DFT results

At the r²SCAN+rVV10 level, F12 Os2 Ra1 in P-1 shows a magnitude of the Os spin magnetic moment with spin-orbit coupling of 1.29 Bohr magnetons. At the r²SCAN with HSE06 band edges level, an Au-on-Ba antisite in Au2 Ba1 O4 in I41/a (chemical potentials set by the host's decomposition products) (remark: further charges may be stable) shows a formation energy in the 0 charge state with the Fermi level at the valence band maximum of 3.81 eV and a formation energy in the -1 charge state with the Fermi level at the valence band maximum of 5.38 eV. According to r2SCAN, the (110) surface of YPt2 in Fd-3m (ending in YPt over Pt) has a vacuum work function of 3.27 eV. At the r2SCAN level, Bi1 Sc2 Se1 in P63/mmc shows a V/N of 23.6 Å3/atom. At the SCAN level, Ag1 As1 Pt1 in F-43m shows a mean density of states in a window of roughly ±0.2 eV centred on EF of 0.446 states/eV per atom and a mean Fermi speed of 7.520 10⁵ m/s. According to r²SCAN+U, LiGaGe2O6 in C2/c has a V/N of 10.6 Å3/atom. According to r²SCAN+rVV10, Pm-3m YMg(110) on top of Cmcm BaPdS2(110) has a minimum distance across the interface d_min of 2.41 angstrom and an interface dipole of 0.86 eV. At the HSE06 with spin–orbit coupling level, Cu3 Se2 Ta1 Te2 in Cmm2 shows an intrinsic a-axis thermopower at 900 K of 458 μV/K, an intrinsic b-axis thermopower at 900 K of 366 μV/K and an intrinsic c-axis thermopower at 900 K of 377 μV/K. In experiments on C1 Mn1 N2 (R-3m), the band gap is 3.4 eV (powder, 295 K, N K-edge X-ray emission and absorption). At the GW (G₀W₀@HSE06) level, C1 Mn1 N2 in P63/mmc (remark: not the ground state) shows a calculated bandgap energy of 3.66 eV. At the r²SCAN+rVV10 with HSE06 band edges level, Fe on Zn's site in Zn5Te4S in Imm2 (site 2a at 0 0 0) shows a ZPL position for hole capture by a center of charge -1 of 1.52 eV, an E_rel (h⁺ capture at q = -1) of 0.14 eV, a PL peak position for radiative hole capture by the -1 charge state of 1.38 eV and a spectral width of the emission at T = 300 K (h⁺ capture, initial q = -1) of 0.20 eV. According to r2SCAN, Be1 Te2 Zn1 in R3m has a V/N of 25.6 Å3/atom. At the r²SCAN+rVV10 level, C16H18N2O in P-1 shows an energy above hull (E_hull) of 150 meV per atom, an E_coh per atom of 4.91 eV per atom and a density ρ of 1.27 g/cm3. At the r2SCAN level, Al7 Au3 Lu1 in R-3c (remark: metallic, and in good metals electrons carry most of the heat) shows a ratio of bulk to shear moduli (K/G) of 1.73, a speed of longitudinal sound waves of 5.00 km s⁻¹, a shear wave velocity of 2.86 km s⁻¹, a mean sound velocity vm of 3.17 km s⁻¹, a Debye temperature TD of 363 K and a glass limit of κ_lat of 0.88 W m⁻¹ K⁻¹. According to r²SCAN+U and HSE06, kanonaite (MnAlSiO5) has a high-frequency dielectric constant of 3.08, a lattice contribution to the permittivity ε_latt of 4.04, a real part of the refractive index of 1.76, a birefringence of 0.143, a sub-bandgap reflectance of 0.075 and an electronic polarizability of 9.00 Å³ per formula unit. At the r2SCAN level, V7Cr6 in R-3m shows a mean density of states in a window of roughly ±0.4 eV centred on EF of 0.925 states/eV per atom. According to r²SCAN+U, Ir1 Np1 O6 Sr1 in P-31c has an Ir–O nearest-neighbor distance of 2.00 angstrom, a Np–O nearest-neighbor distance of 2.09 angstrom and a Sr–O nearest-neighbor distance of 2.51 angstrom. At the HSE06 level, CsSnPS4 in Pnma shows a calculated direct band gap of 2.61 eV, a calculated fundamental gap including spin–orbit effects of 2.55 eV and a calculated min. direct gap (incl. SOC) of 2.59 eV. At the r²SCAN+U level, CoRh2O4 in Fd-3m shows a heat of formation of -1.11 eV per atom. According to r2SCAN, ordered MgSe0.5S0.5 in R-3m has a heat of formation of -1.56 eV per atom. According to r²SCAN+rVV10, Imma BaAg2(011) on top of P63/mmc Al5C3N(0001) (remark: this method failed a lab check: work of separation) has a work of separation per unit area of 0.678 J/m². At the r2SCAN level, Al1 Pt2 Sb1 Zr2 in I-42d shows an electric field gradient Vzz at Zr of -4.17 ×10²¹ V/m², a quadrupole asymmetry parameter for zirconium of 0.93, an unsigned quadrupole coupling constant (QCC) of Zr of 17.8 MHz, a highest NQR transition frequency for Zr of 4.76 MHz, an electric field gradient Vzz at Al of -0.093 ×10²¹ V/m² and a quadrupole asymmetry parameter for aluminum of 0.00. At the r2SCAN level, Pt1 V1 in P4/mmm (remark: With all its spins parallel, the crystal lies 43 meV per spin above this order in r2SCAN, which is far less than in the model. So its spins don't follow the model, and none of these values can be relied on) shows a Néel temperature of 320 K, a molecular-field ordering temperature of 511 K, a ΘCW of -1340 K, an energy span of the magnon dispersion of 269 meV and a speed of the fastest magnons of 100 km s⁻¹. At the r²SCAN with HSE06 band edges level, interstitial H in geikielite (MgTiO3) in R-3 (in the growth that favours it most) shows a formation energy in the +1 charge state with the Fermi level at the valence band maximum of -2.20 eV, a formation energy in the 0 charge state with the Fermi level at the valence band maximum of 1.94 eV and a formation energy in the -1 charge state with the Fermi level at the valence band maximum of 6.31 eV. At the HSE06 level, Ge2SiH2SeCl2 in P21/c shows a calculated direct band gap of 1.87 eV and a calculated fundamental gap including spin–orbit effects of 1.79 eV. At the r²SCAN+rVV10 level, UP2S6 in P42/m shows a U 6d PDOS per atom integrated over occupied states of 2.3, a U 5f PDOS per atom integrated over occupied states of 2.9, a centre of gravity of the occupied U 5f states with respect to the top of the valence band of -0.73 eV, a P 3p PDOS per atom integrated over occupied states of 2.9, a S 3p PDOS per atom integrated over occupied states of 4.4 and a centre of gravity of the occupied S 3p states with respect to the top of the valence band of -3.00 eV. According to r2SCAN, Ti3RhIr2Ga3 in P-62m has an electric field gradient Vzz at Ti of -2.21 ×10²¹ V/m², a quadrupole asymmetry parameter for titanium of 0.80, an unsigned quadrupole coupling constant (QCC) of Ti of 13.2 MHz, a highest NQR transition frequency for Ti of 2.64 MHz, an electric field gradient Vzz at Rh of 11.5 ×10²¹ V/m² and a quadrupole asymmetry parameter for rhodium of 0.00. According to r2SCAN, NpPO4 in P21/c has an effective mass of conduction electrons along a direction inclined 12° to the reciprocal lattice vector a* of 39 m0. At the r2SCAN level, C4 Sb1 Ti6 in Cmcm shows a Ti 3d PDOS per atom integrated over occupied states of 2.8, a centroid of the occupied Ti 3d PDOS (EF = 0) of -2.74 eV, a C 2p PDOS per atom integrated over occupied states of 3.4, a centroid of the occupied C 2p PDOS (EF = 0) of -3.36 eV, a Sb 5s PDOS per atom integrated over occupied states of 1.5 and a centroid of the occupied Sb 5s PDOS (EF = 0) of -10.70 eV. According to PBEsol, ordered Al0.5Ga0.5TaO4 in Cm has a V/N of 12.1 Å3/atom. According to r2SCAN, Co8 Fe3 Ga4 W1 in P4/mmm (remark: the magnetic order is undecided) has a magnetic moment of 1.17 μ_B/atom. At the r2SCAN level, La1 Pd2 Pt1 in P4/mmm shows an electric field gradient Vzz at La of 3.08 ×10²¹ V/m², a quadrupole asymmetry parameter for lanthanum of 0.00, an unsigned quadrupole coupling constant (QCC) of La of 15.4 MHz, a highest NQR transition frequency for La of 3.29 MHz, an electric field gradient Vzz at Pd of -11.9 ×10²¹ V/m² and a quadrupole asymmetry parameter for palladium of 0.19. According to r²SCAN+U, a (021)-oriented surface of Fe4 Mg3 O24 V6 in P-1 (half a plane of O termination above O, O, O, O, half a plane of O and O) has a calculated surface electronic gap of 2.30 eV.